Simulation summary

## MoCr2Ir5 (Fmm2)
r²SCAN results
E_hull: 36 meV/atom
E_coh per atom: 6.30 eV atom⁻¹
density of states at the Fermi energy: 0.54 per eV per atom
Sommerfeld parameter γ from the bare DOS at EF: 10.24 mJ/(mol K²)
ρ_calc: 17.21 g/cc
energy of formation including the spin-orbit interaction: -0.269 eV atom⁻¹

## orthorhombic Sc₆Zn₅Ga (Cmmm)
r²SCAN results
E_hull: 0.0 meV/atom
E_coh per atom: 3.32 eV atom⁻¹
density of states at the Fermi energy: 0.75 per eV per atom
Sommerfeld parameter γ from the bare DOS at EF: 21.1 mJ/(mol K²)
ρ_calc: 4.99 g/cc

## tetragonal MgTi₂Ir₃ (P4/mmm)
r²SCAN results
E_hull: 35 meV/atom
E_coh per atom: 6.27 eV atom⁻¹
density of states at the Fermi energy: 0.51 per eV per atom
Sommerfeld parameter γ from the bare DOS at EF: 7.20 mJ/(mol K²)
ρ_calc: 12.87 g/cc
energy of formation including the spin-orbit interaction: -0.843 eV atom⁻¹

## orthorhombic MnPd₄ (Cmmm)
r²SCAN, quasi-harmonic to first order, at constant pressure, with the electrons' part, if any results
CP (r²SCAN, T = 300 K): 125.5 J/(mol K)

## trigonal YPtCrO₆ (P-31c)
r²SCAN results
E_hull: 146 meV/atom
E_coh per atom: 5.36 eV atom⁻¹
density of states at the Fermi energy: 0.40 per eV per atom
Sommerfeld parameter γ from the bare DOS at EF: 8.37 mJ/(mol K²)
ρ_calc: 6.69 g/cc
energy of formation including the spin-orbit interaction: -2.002 eV atom⁻¹

## tetragonal SrPdCuAs₂ (P4/nmm)
r²SCAN results
E_hull: 31 meV/atom
E_coh per atom: 3.81 eV atom⁻¹
density of states at the Fermi energy: 0.43 per eV per atom
Sommerfeld parameter γ from the bare DOS at EF: 5.05 mJ/(mol K²)
ρ_calc: 7.04 g/cc

## orthorhombic ordered LaAs₀.₂P₀.₈ (Immm)
r²SCAN+rVV10 results
E_hull: 2 meV/atom
E_coh per atom: 5.66 eV atom⁻¹
density of states at the Fermi energy: 0.018 per eV per atom
Sommerfeld parameter γ from the bare DOS at EF: 0.08 mJ/(mol K²)
ρ_calc: 5.29 g/cc

## CuIn2PS2 (I-4m2)
r²SCAN+rVV10, quasi-harmonic to first order, at constant pressure, with the electrons' part, if any results
CP (r²SCAN, T = 300 K): 137.4 J/(mol K)

## Sr2SiO4 (Fddd)
r²SCAN results
S_vib(50 K): 12.6 J/(mol K)
S_vib(100 K): 42.0 J/(mol K)
S_vib(200 K): 100.8 J/(mol K)
S_vib(298 K): 148.4 J/(mol K)
S_vib(600 K): 250.6 J/(mol K)
S_vib(1000 K): 334.6 J/(mol K)
experiment: Sr2SiO4 (P21/c): standard entropy = 153.1 J/(mol K) (298.15 K, evaluated compilation)

## orthorhombic BaYPt₁₀ (Pmmm)
r²SCAN results
E_hull: 2 meV/atom
E_coh per atom: 5.90 eV atom⁻¹
density of states at the Fermi energy: 0.65 per eV per atom
Sommerfeld parameter γ from the bare DOS at EF: 18.4 mJ/(mol K²)
ρ_calc: 16.1 g/cc
energy of formation including the spin-orbit interaction: -0.624 eV atom⁻¹

## hexagonal NiFeTe₃ (P-6c2)
r²SCAN results
E_hull: 114 meV/atom
E_coh per atom: 3.30 eV atom⁻¹
density of states at the Fermi energy: 0.64 per eV per atom
Sommerfeld parameter γ from the bare DOS at EF: 7.55 mJ/(mol K²)
ρ_calc: 7.47 g/cc
energy of formation including the spin-orbit interaction: -0.073 eV atom⁻¹

## Hf₂Co₆B, (111)-oriented slab, approximately 9 Å thick, indexed in the ordered unit cell, with Ir on the outermost Co sites
PBEsol+DMFT results
Sommerfeld parameter γ: 22.797 mJ/(mol K²)

## Ti3Fe2Al (P4/mmm), (101) surface, 8.3 Å film
PBEsol+DMFT results
Sommerfeld parameter γ: 14.232 mJ/(mol K²)

## trigonal La₃Pt₄In₂Ge₂ (P-3m1)
r²SCAN results
E_hull: 41 meV/atom
E_coh per atom: 5.32 eV atom⁻¹
density of states at the Fermi energy: 0.41 per eV per atom
Sommerfeld parameter γ from the bare DOS at EF: 10.8 mJ/(mol K²)
ρ_calc: 10.22 g/cc
energy of formation including the spin-orbit interaction: -1.021 eV atom⁻¹

## C54 titanium digermanide (TiGe2), biaxially strained by +1% in the (010) plane
PBEsol+DMFT results
Sommerfeld parameter γ: 2.922 mJ/(mol K²)

## HgSb2 (P-3m1)
r²SCAN, harmonic results
ω_upper/ω_lower of the lowest phonon gap (r2SCAN, 1 if none): 1.22
DFT-r2SCAN zero point energy: 14.4 meV/atom
entropy of lattice vibrations at 298 K at the r2SCAN level: 160.2 J/(mol K)